compound  space group  system  theory  remark  result  measured
RbLi2PuCl6  R-3  -  r2SCAN+U  -  unsigned quadrupole coupling constant (QCC) of Li 0.0073 MHz; frequency of the uppermost Li NQR line 0.0037 MHz; Cl-site Vzz 2.26 ×10²¹ V/m²; asymmetry parameter of the electric field gradient at Cl 0.45; unsigned quadrupole coupling constant (QCC) of Cl 4.47 MHz; frequency of the uppermost Cl NQR line 2.31 MHz  -
Ag2Zn8Al  C2/m  -  r2SCAN meta-GGA  -  ε′(633 nm) -32; ε″(633 nm) 16  -
Fe2Al3Ga  C2  -  CHGNet 0.3.0 (machine-learned potential)  without LO-TO splitting  highest-frequency Γ mode without LO–TO splitting 373 cm-1  -
In2GeS  R-3m  constrained to the In2SiS lattice  HSE06 hybrid DFT  -  lowest Γ-point phonon frequency excluding acoustic modes (imaginary reported as negative) 88.81 cm-1  -
alpha-cristobalite GeO2  P41212  +1% biaxial strain in the (110) plane  r2SCAN+D3(BJ)-ATM  -  average volume per atom 14.5 Å³ per atom  unstrained GeO2 (P42/mnm): volume = 9.26 Å³/atom (diffraction)
YTe2  P4/nmm  (001) surface, ending in Te over Y  r2SCAN+rVV10  -  outward displacement of the outermost Te atoms relative to the slab centre 0.10 angstrom  -
BiScSe3  R3m  -  vdW-DF-cx  -  net magnetic moment μ 0.00 μ_B/atom  -
Mg2Pt3Ge  P6_3/mmc  -  r2SCAN meta-GGA  -  elastic stiffness C11 291 GPa; elastic stiffness C12 103 GPa; elastic stiffness C13 86.6 GPa; elastic stiffness C33 287 GPa; elastic stiffness C44 25.1 GPa  -